First-principles data

PBEsol+DMFT run on MoWGe4 in Cmmm finished: linear specific heat coefficient γ = 3.150 mJ/(mol K²)
r2SCAN run on CuAg3Zn4 in P4/mmm finished: hull distance = 24 meV per atom, energy of cohesion = 2.35 eV per atom, DOS at the Fermi level = 0.23 per eV per atom, bare electronic specific heat coefficient γ = 4.40 mJ/(mol K²), mass density = 9.13 g cm⁻³
PBEsol+DMFT run on PdNi5 in No. 164, (10-10) surface plane, 4.4 Å thick film finished: linear specific heat coefficient γ = 200.82 mJ/(mol K²)
r2SCAN, harmonic, at constant volume run on Na5Ca2N in No. 166 finished: molar heat capacity at constant volume at 298 K (harmonic, r²SCAN) = 188.8 J/(mol K)
r2SCAN run on Na2ScOsO6 in No. 12 finished: hull distance = 1 meV per atom, energy of cohesion = 5.20 eV per atom, DOS at the Fermi level = 0.27 per eV per atom, bare electronic specific heat coefficient γ = 6.3 mJ/(mol K²), mass density = 5.38 g cm⁻³, formation enthalpy with spin-orbit coupling = -2.072 eV per atom
r2SCAN run on Mg4Rh3Cu in I4/mmm finished: hull distance = 2 meV per atom, energy of cohesion = 3.80 eV per atom, DOS at the Fermi level = 0.31 per eV per atom, bare electronic specific heat coefficient γ = 5.76 mJ/(mol K²), mass density = 6.60 g cm⁻³
r2SCAN run on Ta6NbRu in I4/mmm finished: hull distance = 7 meV per atom, energy of cohesion = 7.73 eV per atom, DOS at the Fermi level = 0.85 per eV per atom, bare electronic specific heat coefficient γ = 16.08 mJ/(mol K²), mass density = 15.36 g cm⁻³, formation enthalpy with spin-orbit coupling = -0.179 eV per atom
PBEsol+DMFT run on Ba2SrRuO6 in No. 87, ε_biax = -0.5% in the (001) plane (remark: not the ground state) finished: linear specific heat coefficient γ = 65.08 mJ/(mol K²)
PET-OMAD-S (machine-learned potential) run on CdHg2S3 in No. 119 finished: min. optical phonon freq. at Γ (imag. as negative) = 24.24 1/cm, isotropically averaged linear thermal expansion coefficient (TEC) at 300 K = 2.268 ppm/°C, Gruneisen gamma at 300 K = 0.261, Cp (300 K) = 140.52 J/(mol K), S at 298.15 K = 252.12 J/(mol K)
r2SCAN run on Sc6FeTe2 in No. 189 finished: hull distance = 0.0 meV per atom, energy of cohesion = 4.36 eV per atom, DOS at the Fermi level = 0.85 per eV per atom, bare electronic specific heat coefficient γ = 17.91 mJ/(mol K²), mass density = 4.86 g cm⁻³, formation enthalpy with spin-orbit coupling = -0.648 eV per atom [measured: Sommerfeld coefficient 72.99 mJ/(mol K²) (from 1.9 to 3.5 K, from the heat capacity, on a polycrystal)]
PBEsol+DMFT run on VMoGe4 in C2/m finished: linear specific heat coefficient γ = 7.038 mJ/(mol K²)
r2SCAN run on Zr4CuGe in P4/mcc finished: hull distance = 42 meV per atom, energy of cohesion = 5.51 eV per atom, DOS at the Fermi level = 1.09 per eV per atom, bare electronic specific heat coefficient γ = 15.42 mJ/(mol K²), mass density = 7.05 g cm⁻³
r2SCAN run on Zn2GaPN4 in I-4 finished: heat capacity C_v at 50 K = 15.2 J/(mol K), heat capacity C_v at 100 K = 49.6 J/(mol K), heat capacity C_v at 200 K = 99.2 J/(mol K), heat capacity C_v at 298 K = 132.8 J/(mol K), heat capacity C_v at 600 K = 176.0 J/(mol K), heat capacity C_v at 1000 K = 190.4 J/(mol K)
r2SCAN run on thortveitite-type Cd2V2O7 finished: vibrational entropy S_vib at T = 50 K = 26 J/(mol K), vibrational entropy S_vib at T = 100 K = 78 J/(mol K), vibrational entropy S_vib at T = 200 K = 176 J/(mol K), vibrational entropy S_vib at T = 298 K = 252 J/(mol K), vibrational entropy S_vib at T = 600 K = 415 J/(mol K), vibrational entropy S_vib at T = 1000 K = 547 J/(mol K)
r2SCAN run on Ba5Ga6 in No. 65 finished: hull distance = 34 meV per atom, energy of cohesion = 2.96 eV per atom, DOS at the Fermi level = 0.44 per eV per atom, bare electronic specific heat coefficient γ = 11.4 mJ/(mol K²), mass density = 4.92 g cm⁻³
r2SCAN run on NdNi9Si2 in No. 141 finished: hull distance = 0.0 meV per atom, DOS at the Fermi level = 0.59 per eV per atom, bare electronic specific heat coefficient γ = 16.7 mJ/(mol K²), mass density = 8.30 g cm⁻³
r2SCAN run on SrAg3In4 in P4/mmm finished: hull distance = 52 meV per atom, energy of cohesion = 2.73 eV per atom, DOS at the Fermi level = 0.40 per eV per atom, bare electronic specific heat coefficient γ = 7.60 mJ/(mol K²), mass density = 7.27 g cm⁻³
r2SCAN run on B20 PtGa finished: hull distance = 32 meV per atom, energy of cohesion = 4.94 eV per atom, DOS at the Fermi level = 0.21 per eV per atom, bare electronic specific heat coefficient γ = 1.00 mJ/(mol K²), mass density = 14.78 g cm⁻³, formation enthalpy with spin-orbit coupling = -0.640 eV per atom [measured: formation enthalpy -0.594 eV per atom (by direct synthesis calorimetry)]
r2SCAN+rVV10 run on Cs2ZrCl6 in No. 225 finished: heat capacity C_v at 50 K = 101.7 J/(mol K), heat capacity C_v at 100 K = 160.2 J/(mol K), heat capacity C_v at 200 K = 201.6 J/(mol K), heat capacity C_v at 298 K = 213.3 J/(mol K), heat capacity C_v at 600 K = 221.4 J/(mol K), heat capacity C_v at 1000 K = 223.2 J/(mol K)
PBEsol+DMFT run on Pt5Ni4 in No. 12 finished: linear specific heat coefficient γ = 59.724 mJ/(mol K²)
r2SCAN, quasi-harmonic to first order, at constant pressure, with the electrons' part, if any run on BaMg2Si2O7 in No. 63 finished: constant-pressure heat capacity C_p at 300 K computed with the r2SCAN functional = 205 J/(mol K)
r2SCAN run on YVO4 in No. 141 finished: isotropically averaged linear thermal expansion coefficient (TEC) at 300 K = 3.818 ppm/°C, Gruneisen gamma at 300 K = 0.691, Cp (300 K) = 110.76 J/(mol K), S at 298.15 K = 113.04 J/(mol K) [measured: linear thermal expansion coefficient 7.3 10⁻⁶/K, heat capacity 115 J/(mol K) (zircon, 298 K)]
r2SCAN, harmonic, at constant volume run on Fe6CoGe in No. 166 finished: molar heat capacity at constant volume at 298 K (harmonic, r²SCAN) = 181.6 J/(mol K)
r2SCAN run on Sc8PSe4S3 in No. 166 finished: hull distance = 27 meV per atom, energy of cohesion = 5.36 eV per atom, DOS at the Fermi level = 0.48 per eV per atom, bare electronic specific heat coefficient γ = 18.1 mJ/(mol K²), mass density = 4.34 g cm⁻³
r2SCAN run on ZrCu4Ga in No. 216 finished: hull distance = 112 meV per atom, energy of cohesion = 4.17 eV per atom, DOS at the Fermi level = 0.56 per eV per atom, bare electronic specific heat coefficient γ = 7.92 mJ/(mol K²), mass density = 8.36 g cm⁻³
r2SCAN run on Sc4FeBi in C2/c finished: hull distance = 62 meV per atom, energy of cohesion = 4.15 eV per atom, DOS at the Fermi level = 0.55 per eV per atom, bare electronic specific heat coefficient γ = 7.74 mJ/(mol K²), mass density = 5.41 g cm⁻³, formation enthalpy with spin-orbit coupling = -0.294 eV per atom
r2SCAN run on Na3Cr2ZrSe6 in C2/m finished: hull distance = 30 meV per atom, energy of cohesion = 3.82 eV per atom, DOS at the Fermi level = 0.43 per eV per atom, bare electronic specific heat coefficient γ = 12.2 mJ/(mol K²), mass density = 4.65 g cm⁻³
PBEsol+DMFT run on Sc3CoAu2 in No. 123, same cell size and shape as Sc3CoPd2 finished: linear specific heat coefficient γ = 10.794 mJ/(mol K²)
PBEsol+DMFT run on Heusler TiFe2Ga, ε_biax = -1.5% in the (001) plane finished: linear specific heat coefficient γ = 19.992 mJ/(mol K²)
r2SCAN run on Sc5TiPt6 in No. 71 finished: hull distance = 50 meV per atom, energy of cohesion = 6.13 eV per atom, DOS at the Fermi level = 0.70 per eV per atom, bare electronic specific heat coefficient γ = 19.8 mJ/(mol K²), mass density = 11.42 g cm⁻³, formation enthalpy with spin-orbit coupling = -1.201 eV per atom
r2SCAN run on Ba5AgIn4 in No. 123 finished: hull distance = 59 meV per atom, energy of cohesion = 2.72 eV per atom, DOS at the Fermi level = 0.67 per eV per atom, bare electronic specific heat coefficient γ = 15.7 mJ/(mol K²), mass density = 5.50 g cm⁻³
r2SCAN run on Ni9SnGe2 in No. 123 finished: hull distance = 9 meV per atom, energy of cohesion = 4.61 eV per atom, DOS at the Fermi level = 0.45 per eV per atom, bare electronic specific heat coefficient γ = 12.6 mJ/(mol K²), mass density = 9.51 g cm⁻³, formation enthalpy with spin-orbit coupling = -0.199 eV per atom